DFT results

HSE predicts that CuGeSbTeSe2 (space group #160) has an atomic volume of 24.9 Å³/atom.
r2SCAN+rVV10 predicts that CsK2LiCl4 (space group #63) has an atomic volume of 30.2 Å³/atom.
r2SCAN+U gives Li3Ni2OsO6 (space group #12) an atomic volume of 9.2 Å³/atom.
GGA-PBEsol gives Ta4Ti3W (space group #123) an atomic volume of 16.8 Å³/atom.
r²SCAN predicts that FeZn2 (space group #141) has an atomic volume of 13.0 Å³/atom.
r²SCAN predicts that Zn3Ga6Sn (space group #36) has an atomic volume of 18.7 Å³/atom.
r²SCAN gives Sr3Pt2Sn2 (space group #57) an atomic volume of 27.6 Å³/atom.
r2SCAN+rVV10 gives ScIr3B (space group #221) an atomic volume of 13.8 Å³/atom. Measurements on it find a volume of 12.79 Å³/atom (diffraction).
r2SCAN+rVV10 gives Sn2GeSe3 (space group P3m1) an atomic volume of 25.6 Å³/atom.
HSE gives CdZnGe2As4 (space group #82) (+1.6% uniaxial strain along [001]) an atomic volume of 24.2 Å³/atom.
r²SCAN predicts that Ti2CN (space group #123) has an atomic volume of 9.8 Å³/atom.
r²SCAN gives SrLa2Au (space group #99) an atomic volume of 35.4 Å³/atom.
GGA-PBEsol gives Ru2Rh4In5Ga (space group I4mm) (+2% uniaxial strain along [110]) an atomic volume of 15.8 Å³/atom.
rev-vdW-DF2 predicts that PtSnMoS6 (space group C2) has an atomic volume of 20.9 Å³/atom.
r²SCAN predicts that Tb3Fe2Ni7 (space group #166) has an atomic volume of 14.5 Å³/atom.
r²SCAN predicts that Ho3AsS2 (space group #71) has an atomic volume of 21.7 Å³/atom.
r²SCAN predicts that TiNbMnRh (space group #99) has an atomic volume of 15.3 Å³/atom.
GGA-PBEsol predicts that PdSe5 (space group C2/m) has an atomic volume of 21.4 Å³/atom.
r²SCAN gives LiO (space group #136) an atomic volume of 9.5 Å³/atom. In experiments on LiO (P63/mmc), the volume is 8.37 Å³/atom (diffraction).
BEEF-vdW gives Cs3Rb2AuBiSb (space group #160) an atomic volume of 48.1 Å³/atom.
HSEsol predicts that filled skutterudite CeOs4P12 has an atomic volume of 15.1 Å³/atom.
r²SCAN predicts that TbAgCr2O8 (space group #119) has an atomic volume of 13.4 Å³/atom.
HSEsol predicts that Zn16PbGe15Sb32 (space group P-4) has an atomic volume of 28.2 Å³/atom.
r²SCAN predicts that Mg8RhGa2 (space group C2/m) has an atomic volume of 19.4 Å³/atom.
r²SCAN gives TlSnF7 (space group #14) an atomic volume of 14.0 Å³/atom.
r²SCAN predicts that Y4CS2 (space group #65) has an atomic volume of 22.7 Å³/atom.
r2SCAN+U gives MnW3(PO4)6 (space group #146) an atomic volume of 13.8 Å³/atom.
r2SCAN+rVV10 predicts that SmHoBr3 (space group C2/m) has an atomic volume of 29.9 Å³/atom.
GGA-PBEsol gives InGa5N6 (space group #157) an atomic volume of 12.0 Å³/atom.
r2SCAN+rVV10 predicts that Na4Dy3ScTe8 (space group #166) has an atomic volume of 30.3 Å³/atom.
GGA-PBEsol gives Li3VO4 (space group I-43m) an atomic volume of 8.3 Å³/atom. Measurements on Li3VO4 (Pmn21) find a volume of 10.65 Å³/atom (diffraction).
r²SCAN gives Ni2CoSe4 (space group #74) an atomic volume of 17.2 Å³/atom.